| crystal | space group | case | theory | remark | result | lab value |
|---|---|---|---|---|---|---|
| Ag3SeO3F3 | R3, no. 146 | holes | HSE06+SOC | - | Seebeck coefficient at 600 K (doping 1e+18 per cm³) 799 μV/K; Seebeck coefficient at 600 K (doping 1e+19 per cm³) 615 μV/K; Seebeck coefficient at 600 K (doping 1e+20 per cm³) 417 μV/K; Seebeck coefficient at 600 K (doping 1e+21 per cm³) 217 μV/K | - |
| rutile titania | - | V_Ti–Nb_Ti | HSE06 | sensitive to the host's soft mode | net spin moment (charge -3) 0 μB | - |
| Sm2O2Se | P-3m1, no. 164 | holes | r2SCAN+SOC | - | Seebeck coefficient at 600 K (doping 1e+18 per cm³) 586 μV/K; Seebeck coefficient at 600 K (doping 1e+19 per cm³) 389 μV/K; Seebeck coefficient at 600 K (doping 1e+20 per cm³) 203 μV/K; Seebeck coefficient at 600 K (doping 1e+21 per cm³) 75 μV/K | - |
| YRu2 | P63/mmc | - | r²SCAN | - | mean Bader basin volume (Y) 14.2 Å³; mean Bader basin volume (Ru) 19.3 Å³ | - |
| diaspore (aluminum oxide hydroxide) | Pnma, no. 62 | - | r²SCAN | - | shear modulus 121 GPa; Young's modulus 289 GPa; Poisson ratio 0.19; density 3.38 g/cm³; hydrostatic bulk modulus 151 GPa; universal anisotropy index 0.18 | shear modulus = 117.2 GPa (by Brillouin spectroscopy, on a single crystal), density = 3.44 g/cm³ (diaspore, 298 K), bulk modulus = 145.3 GPa (ultrasonics by Haussühl) |
| Sc2Ru3Al | Cmmm, no. 65 | - | PBEsol | - | lowest optical phonon at the zone centre (negative if imaginary) 107.4 cm⁻¹; electron-phonon coupling constant λ 0.443; electrons' mean free path at 300 K 6.590 nm | - |
| Y2NiCoO6 | R-3, no. 148 | - | r2SCAN+U | - | hole mass (in the ab plane) 0.69 m_e; hole mass (along c) 1.0 m_e | - |
| silicon monophosphide | R-3m, no. 166 | sheet, 3-layer | mTASK | - | calculated smallest direct gap 3.048 eV | bulk SiP (Cmc21): band gap = 1.71 eV |
| Ba3Sc2WO9 | P-3m1, no. 164 | - | r²SCAN | - | energy above hull 0.0 meV/atom; cohesive energy 6.51 eV/atom; density 6.56 g/cm³; formation energy with spin-orbit coupling -3.322 eV/atom | - |
| Sm3Au3Bi4 | I-43d, no. 220 | V_Bi center, in the growth limit that most favours this defect | r2SCAN+rVV10 with HSE06 band edges | - | formation energy with Fermi level in mid gap 2.05 eV | - |
| amorphous nickel-boron-phosphorus (48 at.% Ni, 29 at.% B and 23 at.% P) | - | - | r²SCAN | a learned potential made the glass | harmonic heat capacity (500 K) 0.594 J/(g K); harmonic heat capacity (600 K) 0.609 J/(g K) | - |
| Po3Bi2 | - | sheet, bilayer, 180° twist, Po on top of Po | r2SCAN+D3(BJ) | - | binding energy of the two layers 0.224 J/m² | - |
| tribarium diarsenide | P-3m1, no. 164 | - | HSE06 | - | calculated least direct gap 0.99 eV; calculated band gap with spin-orbit coupling 0.74 eV | - |
| dysprosium oxymolybdate | C2/c, no. 15 | - | r²SCAN | 4f levels left out | gap slope with pressure -20.6 meV/GPa; calculated gap slope with log volume 2.67 eV; calculated least direct gap slope with log volume 2.74 eV; hydrostatic bulk modulus 130 GPa | - |
| Y5InAl2 | I4/mcm, no. 140 | - | r²SCAN | - | states at the Fermi level per eV per atom of its element (Y 4d) 0.71; states at the Fermi level per eV per atom of its element (In 5s) 0.007; states at the Fermi level per eV per atom of its element (In 5p) 0.13; states at the Fermi level per eV per atom of its element (Al 3p) 0.29 | - |
| LaCuMgTe3 | P21/m | - | r2SCAN+rVV10 | - | elastic constant (C46) -1.2 GPa | - |